Calculated properties

Task: estimate the r2SCAN result for RhSn2 [I4/mcm].
Answer: shear modulus 54.8 GPa, elastic modulus (E) 143 GPa, Poisson's ratio σ 0.31, density 9.56 g/cc, inverse volume compressibility 123 GPa and A^U 0.38
Experiment gives RhSn2 (CoGe2 type) a density of 9.39 g/cm³ (low-temperature form).

Task: estimate the r2SCAN + SOC result for Na2Tl(CO3)(PO4) [P21/m].
Answer: spin splitting ΔE<sub>VB</sub> 0.00 meV, linear spin-splitting coefficient for holes 0.00 eV Å, energy separation of the spin-split conduction bands 0.00 meV and spin-splitting parameter α of the conduction band 0.00 eV Å

Q: What does Stillinger-Weber (force field) give for orthorhombic CdHg<sub>4</sub>Se<sub>2</sub>Te<sub>3</sub> [Imm2]?
A: The bulk modulus is 46 GPa.

Q: What does r2SCAN give for hexagonal Ga<sub>6</sub>Ni<sub>4</sub>Ba [P-6m2]?
A: The PDOS(E<sub>F</sub>) of barium 5d orbitals per eV per atom of Ba is 0.28, the PDOS(E<sub>F</sub>) of nickel 3d orbitals per eV per atom of Ni is 0.45, the PDOS(E<sub>F</sub>) of gallium 4s orbitals per eV per atom of Ga is 0.050 and the PDOS(E<sub>F</sub>) of gallium 4p orbitals per eV per atom of Ga is 0.21.

Task: estimate the PBEsol+DMFT result for monoclinic Mo<sub>2</sub>SnS<sub>5</sub>Se [Cm] (-3% biaxial strain parallel to (001)).
Answer: maximum long-time d-shell magnetic moment in the paramagnetic phase 0.053 μB and maximum short-time (τ = 0) d-shell moment 1.717 μB

Task: estimate the HSE06 result for Li2CePuSe4 [P2/m].
Answer: calculated smallest direct band-gap energy E<sub>g</sub>,dir 2.18 eV

Q: What does r2SCAN + SOC give for ZnSeO4 [Cmcm]?
A: The spin splitting ΔE<sub>VB</sub> is 0.00 meV, the linear spin-splitting coefficient for holes is 0.00 eV Å, the energy separation of the spin-split conduction bands is 0.00 meV and the spin-splitting parameter α of the conduction band is 0.00 eV Å.

Q: What does LDA give for vanadium on the Zn site in tetragonal Zn<sub>2</sub>Hg<sub>2</sub>SeTe<sub>3</sub> [P-4m2] (1 out of 8) (remark: doubtful: it includes the strain energy of another functional's geometry)?
A: The substitution energy is 1.43 eV.

Q: What does HSE06 give for the O 1s XPS peak of orthorhombic Sn<sub>7</sub>GeO<sub>16</sub> [Immm]?
A: The E<sub>B</sub> measured from E<sub>VBM</sub> is 527.03 eV.

Task: estimate the r2SCAN result for orthorhombic Cu<sub>3</sub>Sr [Pmmn].
Answer: V<sub>zz</sub> at the Sr nucleus -6.64 ×10²¹ V/m², Sr quadrupolar asymmetry parameter η<sub>Q</sub> 0.43, size of the Sr NMR quadrupolar coupling C<sub>Q</sub> 48.9 MHz and position of the highest-frequency peak in the strontium NQR spectrum 8.03 MHz

Q: What does r2SCAN give for monoclinic Cu<sub>2</sub>LaO<sub>4</sub> [C2/c]?
A: The V/N is 12.0 Å³ per atom.

Task: estimate the PBEsol result for Ti2InC [P63/mmc].
Answer: polycrystalline shear modulus G 105 GPa, polycrystalline elastic modulus E 252 GPa, isotropic Poisson ratio ν 0.199, second-order elastic constant C<sub>11</sub> 305 GPa, second-order elastic constant C<sub>12</sub> 73.1 GPa and second-order elastic constant C<sub>13</sub> 60.6 GPa

Task: estimate the HSE06 result for NbO [Pm-3m] (+1% uniaxial strain along [111]).
Answer: V/N 12.4 Å³ per atom
In the lab, unstrained NbO (Pm-3m) shows a volume of 12.44 Å³/atom (diffraction).

Task: estimate the HSE06 result for S on the O site in amorphous hafnium-silicon-oxygen (16.7 at.% Hf, 16.7 at.% Si and 66.7 at.% O) (remark: this method missed its lab check; a learned potential made the glass).
Answer: SD of vertical charge transition level from E<sub>VBM</sub> across defect sites (q: +1 → 0) 0.44 eV, SD of vertical charge transition level from E<sub>VBM</sub> across defect sites (q: 0 → +1) 0.29 eV and SD of vertical charge transition level from E<sub>VBM</sub> across defect sites (q: -1 → 0) 0.55 eV

Q: What does r2SCAN+rVV10 give for orthorhombic PuCuKTe<sub>3</sub> [Cmcm]?
A: The K 3p PDOS per atom integrated over occupied states is 6.0, the barycentre of the filled part of the K 3p band referenced to the valence band edge E<sub>v</sub> is -13.96 eV, the Cu 3d PDOS per atom integrated over occupied states is 9.8, the barycentre of the filled part of the Cu 3d band referenced to the valence band edge E<sub>v</sub> is -2.17 eV, the Pu 6d PDOS per atom integrated over occupied states is 2.5 and the Pu 5f PDOS per atom integrated over occupied states is 5.2.

Q: What does r2SCAN give for Ba2Zn4Sn3Ge [P-4m2]?
A: The size of the Ge NMR quadrupolar coupling C<sub>Q</sub> is 67.1 MHz and the position of the highest-frequency peak in the germanium NQR spectrum is 11.2 MHz.

Task: estimate the r2SCAN result for monoclinic NiFeMo [C2/m].
Answer: bulk modulus 218 GPa

Q: What does r2SCAN+U+rVV10 give for Mn2PtBr8 [C2/m]?
A: The shortest Mn–Br bond length is 2.44 Å and the shortest Pt–Br bond length is 2.49 Å.

Task: estimate the SevenNet-0 (machine-learned potential) result for rhombohedral Sc<sub>4</sub>SeO<sub>2</sub> [R-3m] (remark: doubtful: it relaxed to a cell whose proportions differ from the given one's by over 8%).
Answer: softest optical mode frequency at q = 0 (negative if unstable) 83.40 cm-1

Task: estimate the r2SCAN result for hexagonal RuNbAs [P-62m].
Answer: resistivity–mean free path product along the worst axis 28.5 ×10⁻¹⁶ Ω m² and transport spin polarization 15 %

Task: estimate the r2SCAN shifted to the HSE06 gap result for monoclinic GaSr<sub>2</sub>SbO<sub>6</sub> [P2<sub>1</sub>/c].
Answer: static refractive index n(0) 1.93, electronic dielectric constant 3.72, refractive index at a wavelength of 589 nm 1.97, Δn (long-wavelength limit) 0.011, Δn(589 nm) 0.012 and Abbe number (ν<sub>d</sub>) 34

Q: What does r2SCAN give for monoclinic cesium calcium orthophosphate (CsCaPO<sub>4</sub>) [P2<sub>1</sub>/m]?
A: The magnetization M is 0.00 Bohr magnetons per atom.

Q: What does r2SCAN+U give for rhombohedral Pu<sub>7</sub>GeCl<sub>12</sub> [R-3]?
A: The calculated E<sub>g</sub> (with SOC) is 0.00 eV.

Q: What does r2SCAN+rVV10 give for tetragonal YCa<sub>4</sub>Te<sub>5</sub> [I4/mmm]?
A: The N(E<sub>F</sub>) is 0.19 per eV per atom.